Calculated properties

Task: estimate the r²SCAN result for Co4N in Pm-3m (-3% biaxial strain in the (111) plane) (remark: without LO-TO splitting).
Answer: highest-frequency Γ mode without LO–TO splitting 721 cm^-1

Q: What does r²SCAN give for Ag₆AsPS₈ in Pm (-0.8% [100] uniaxial strain) (remark: without LO-TO splitting)?
A: The highest-frequency Γ mode without LO–TO splitting is 515 cm^-1.

Task: estimate the rVV10 result for Bi₄Te₄SeS in P2/m (remark: without LO-TO splitting).
Answer: highest-frequency Γ mode without LO–TO splitting 168 cm^-1

Q: What does r²SCAN give for TeO₂ in Fdd2 (remark: without LO-TO splitting)?
A: The highest-frequency Γ mode without LO–TO splitting is 757 cm^-1.
Measurements on TeO2 (P41212) find a highest zone-centre phonon of 786 cm⁻¹ (at 85 K, by Raman scattering, on a single crystal).